DFT (r2SCAN) predicts that Ti₇SiN₈ [#225] has a reflectance (450 nm) of 35 %, a reflectance (550 nm) of 66 %, a reflectance (633 nm) of 73 % and a reflectance (650 nm) of 74 %.

DFT (r2SCAN) gives Ti₂Zr₂N₃ [#12] a phonon-limited resistivity at 300 K along the best direction in r2SCAN, with any correction for spin-orbit coupling of 31.52 μΩ cm.

DFT (r2SCAN) predicts that the (11-20) surface of LiLa2TaO6 [R-3] (5.7 Å film) has a surface electron affinity of 1.88 eV.

r2SCAN+rVV10 predicts that ordered Rb₀.₅Li₀.₅Cl [#63] has a shear modulus of 10.6 GPa, a Young's modulus of 27.4 GPa, a Poisson ratio of 0.30, a density of 2.60 g/cm³, a hydrostatic bulk modulus of 22.2 GPa and a universal anisotropy index of 1.3.

r2SCAN+D4 predicts that AuSbAs [#156] (remark: doubtful) has a mean Fermi velocity of 10.25 10⁵ m/s.

DFT (r2SCAN) gives Na2Ti6C3O6 [C2/m] a formation energy of -2.24 eV/atom.

DFT (r2SCAN) predicts that Sn₂FeZr₆ [#189] has a net magnetic moment of 0.00 μB/atom.

a hybrid's calculation of manganese's light (HSE06 ΔSCF on r2SCAN+U's structure, scaled to measurement) predicts that Al₂Mg₂S₅ [#164] has an energy of Mn²⁺'s emission of 1.677 eV.

HSE06 + SOC predicts that the SiGe (Ge content 90.625%)–Al₀.₆₈₇₅Ga₀.₃₁₂₅As₀.₉₃₇₅Sb₀.₀₆₂₅ heterointerface, (110) orientation, at the in-plane lattice constant of Ge (remark: this method failed a lab check: barrier for electrons) has an electron barrier from the first layer into the second of 0.160 eV.

DFT (r2SCAN) predicts that GaAg₄Mg₃ [#166] has an elastic constant (C11) of 135 GPa, an elastic constant (C12) of 55.2 GPa, an elastic constant (C13) of 40.4 GPa, an elastic constant (C33) of 150 GPa, an elastic constant (C44) of 22.5 GPa and an elastic constant (C14) of -19.5 GPa.

DFT (r2SCAN) predicts that Al₃Cu₂Ca [#191] has a field gradient Vzz (Ca) of 1.41 ×10²¹ V/m², a field gradient's asymmetry (Ca) of 0.00, a quadrupole coupling size (Ca) of 1.39 MHz, a highest NQR line (Ca) of 0.299 MHz, a field gradient Vzz (Cu) of -0.90 ×10²¹ V/m² and a field gradient's asymmetry (Cu) of 0.00.

DFT (r2SCAN) predicts that V₂CoSe₄(001) [#12] (top layer Se, then a half-occupied layer of Co and V) has a surface energy of 0.71 J/m2.